r²SCAN predicts that rhombohedral O16 Sr2 Zr7 (R-3) has a highest phonon frequency of 777 cm-1, a mean phonon frequency of 351 cm-1, a Debye temperature of the mean phonon frequency of 673 K, a widest phonon gap of 27 cm-1, a zero point energy of 65.2 meV/atom and an isochoric specific heat at 298 K of 0.451 J/(g K). r²SCAN gives cubic Ca1 O4 Se1 (P-43m) a density of 3.42 g/cm³, an energy above competing phases of 162 meV/atom and a cohesive energy of 4.32 eV/atom. As measured, Ca1 O4 Se1 (tetragonal, I41/a) has a density of 3.93 g/cm³. rVV10 predicts that monoclinic Au2 Ca1 F8 (C2/m) has a lowest optical phonon at the zone centre (negative if imaginary) of -26.37 cm⁻¹. LDA gives a (100) slab of Ge1 Mn2 Si1 Y1 (thickness: approx. 8 Å) a net magnetic moment of 0.8 μB/atom. r²SCAN gives cubic F6 Se1 Sr1 (Fm-3m) an energy above hull of 116 meV/atom, a cohesive energy of 3.80 eV/atom and a density of 2.83 g/cm³. HSE06 predicts that monoclinic Ba7 Ca2 Cr2 Mn3 O20 (C2/m) has a calculated band gap of 2.2 eV. HSE06 gives EuLu2Se3 (P-3m1) a calculated band gap of 0.0 eV. r2SCAN with spin–orbit coupling predicts that orthorhombic Pd3 Rb2 S4 (Fmmm) (remark: The undoped crystal's own electrons and holes change the coefficient by 10 μV/K or more up to 10¹⁸ per cm³ at 900 K, and the second set's often at heavier doping and lower temperature too. Those values hang on the gap, and on giving electrons and holes the same relaxation time. r2SCAN usually makes a gap too narrow. HSE06 gives these bands a gap of 2.20 eV) has a undoped Seebeck coefficient with scattering by density of states (900 K) of -678 μV/K. HSE06 predicts that orthorhombic O2 Ta1 (Pbca) has a calculated band gap of 0.5 eV. In the lab, O2 Ta1 (P42/mnm) shows a band gap of 0.3 eV (film, spectroscopic ellipsometry). LDA gives the orthorhombic Mg2 O3 Zn1(010) surface (Cmmm) (19.1-Å-thick slab) a surface electron affinity of 3.2 eV. r²SCAN predicts that hexagonal Al3 Au1 Cu1 Ni1 Zr3 (P-6) has a resistivity times mean free path along worst axis of 59.5 ×10⁻¹⁶ Ω m². r²SCAN gives Sr4PtIn (C2/c) an electrons per atom (filled shells, Pt 5d) of 9.6, a band centre from the Fermi level (filled shells, Pt 5d) of -3.05 eV, an electrons per atom (filled shells, In 5s) of 1.7, a band centre from the Fermi level (filled shells, In 5s) of -5.18 eV, an electrons per atom (filled shells, In 5p) of 3.5 and a band centre from the Fermi level (filled shells, In 5p) of -1.01 eV. r²SCAN predicts that tetragonal O2 Se1 Y2 (I4/mmm) has a formation energy of -3.4 eV/atom. r²SCAN gives Zr2Cu4GaAl (P-3m1) a wavelength (dip in reflectance) of 400 nm and a reflectance (dip in reflectance) of 46 %. r²SCAN predicts that Fe4Co8Ga3Si (R-3m) has a density of 8.58 g/cm³, an energy above competing phases of -2 meV/atom, a cohesive energy of 4.66 eV/atom and a states at Fermi level of 0.23 per eV per atom. PBEsol predicts that YTaO4 (P-4m2) (at 10 GPa) (remark: doubtful: two programs disagree under PBEsol) has a hole mass (harmonic mean over directions) of 1.419 m_e.